Computed values

TbBiCl₆ [No. 5] / hybrid DFT (HSE06) (remark: 4f levels left out) / computed direct gap Eg^dir: 5.10 eV
chalcopyrite CdSnP2 [I-42d] / DFT (r2SCAN) / crystal density: 4.77 g/cm³ / decomposition energy (negative if stable): -26 meV atom⁻¹ / cohesive energy: 2.95 eV atom⁻¹; vs measured: density 4.853 g/cm³ (chalcopyrite, X-ray)
IrPTe [No. 61], at 300 kelvin / DFT (r2SCAN) / phonon thermal conductivity along the a axis: 28 W/(m K) / lattice thermal conductivity along the b axis: 30 W/(m K) / lattice thermal conductivity along [001]: 17 W/(m K)
Ca₂LaNbO₆ [No. 146], at 300 kelvin / DFT (r2SCAN) / lattice thermal conductivity along the a axis within a single 100 nm grain: 2.3 W/(m K) / grain-interior phonon thermal conductivity parallel to b at 100 nm grain size: 2.3 W/(m K) / grain-interior phonon thermal conductivity parallel to c at 100 nm grain size: 2.0 W/(m K)
RhAu₂Sn₄ [No. 12] / DFT (r2SCAN) / free-carrier plasma energy without interband screening: 5.39 eV / lowest of the three principal unscreened plasma energies: 4.30 eV / energy of the lowest-lying plasmon: 13.42 eV / −ε1/ε2 at 633 nm: 0.18 / αs (opaque sample): 33 % / luminous transmittance T_lum for a 10 nm thin film: 18 %
NbMo₄Cr [No. 123] / MACE-MPA-0 (machine-learned potential) / ΔEf: 0.0 eV atom⁻¹
PdGeS [No. 198], start: r²SCAN, carriers: electrons / G0W0 from r²SCAN / G0W0 electron effective mass along the lightest direction: 1.66 m0 / me* (G0W0, heaviest direction): 1.66 m0 / assured G0W0 electron DOS effective mass: 3.23 m0 / electron Fermi-surface complexity factor from one-shot GW: 2.7 / assured Fermi surface complexity factor for electrons from G0W0: 2.7
stannite-type silver zinc tin sulfide (001) covered by cubic calcium(100) / r²SCAN+rVV10 (remark: this method failed a lab check: work of separation) / interfacial work of separation: 4.02 J m⁻²
Fe3Pt13 [Amm2] / DFT (r2SCAN) / specific surface energy of the easiest face in its most favourable termination: 1.40 J m⁻² / Φ (lowest-energy face, lowest-energy termination): 5.55 eV / Pt fraction of the lowest-energy surface in top view: 100 %
BaCrS₂ [No. 129], under biaxial strain of +3% in the (001) plane / hybrid DFT (HSE06) / maximum spin magnetic moment on a single atom: 3.565 μ_B
CdMnTe₂ [No. 160] / r²SCAN+rVV10 / largest site-resolved magnetic moment: 4.37 μ_B / magnetization: 0.00 T / E(lowest non-FM order) − E(FM): -54 meV per magnetic atom
YB(100) [No. 63], 7.0 Å thick film / hybrid DFT (HSE06) / workfunction: 3.8 eV
glassy Zr₂Al₂O₇, interstitial carbon, ⟨…⟩ over sites / hybrid DFT (HSE06) (remark: this method missed its lab check; a learned potential made the glass; often inside a band) / ε_vert(+2→+3) − E_VBM: -0.34 eV / +2 → +3 charge transition level below the conduction band bottom, atoms fixed in the relaxed structure of charge state +2: 5.63 eV
Sr₂Cu₂CoO₂S₂ [No. 139] / DFT (r2SCAN) / volume per atom: 16 Å3/atom; vs measured: volume 15.68 Å³/atom (diffraction)
Ag₂CuAsO₄ [No. 1] / DFT (r2SCAN) / silver 4d occupation number per atom: 9.9 / mean energy of the filled silver 4d states measured from the valence band edge: -2.94 eV / copper 3d occupation number per atom: 9.6 / mean energy of the filled copper 3d states measured from the valence band edge: -1.18 eV / arsenic 4s occupation number per atom: 0.6 / mean energy of the filled arsenic 4s states measured from the valence band edge: -10.38 eV
Rh₇Te₁₀(101̄) [No. 2] / r²SCAN+rVV10 / workfunction: 4.8 eV
Cr₄CoAlB₄ [No. 25] / DFT (r2SCAN) (remark: the magnetic order is undecided) / largest site-resolved magnetic moment: 1.38 μ_B / magnetization: 0.28 T / absolute DOS spin polarization at EF: 12 % / E(lowest non-FM order) − E(FM): 3 meV per magnetic atom
Sr2BN2Br [R-3m] / DFT (r2SCAN) / computed direct gap Eg^dir: 3.32 eV
La₃Ga₃Al₂SnO₁₄ [No. 150] / DFT (r2SCAN) / high-frequency dielectric constant: 3.66 / index of refraction: 1.91 / birefringence magnitude: 0.002 / normal-incidence reflectance below the band gap: 0.098 / high-frequency polarizability α∞: 33.9 Å³ per formula unit / highest longitudinal-optic (LO) polar mode frequency: 840 cm^-1
Ag₂SnAs₂ [No. 164] / DFT (r2SCAN) / volume per atom: 22 Å3/atom
InBi₂AsTa₄O₁₆ [No. 1] / DFT-PBEsol / arithmetic mean of the Voigt and Reuss shear moduli: 61.17 GPa / E_Hill: 156.3 GPa / highest Γ-point phonon frequency of the simulation cell: 889.6 cm^-1 / energy of mixing ΔE_mix (reference states: InBiTa₂O₈ and BiAsTa₂O₈, both in space group P1̄): 5.862 meV atom⁻¹ / ν_VRH: 0.278 / speed of sound (longitudinal, polycrystalline): 4.815 km/s
PrZrN₂ [No. 166] / linear response in r²SCAN / electron-phonon coupling constant λ: 0.55
Ba₃GaGe₃ [No. 44] / DFT (r2SCAN) / Ga–Ge nearest-neighbor distance: 2.52 Å / nearest-neighbour spacing d(Ge–Ge): 2.60 Å / Ba–Ge nearest-neighbor distance: 3.44 Å / Ba–Ga nearest-neighbor distance: 3.46 Å
YNi₂Zn₅ [No. 71] / DFT (r2SCAN) / ΔEf: -0.3 eV atom⁻¹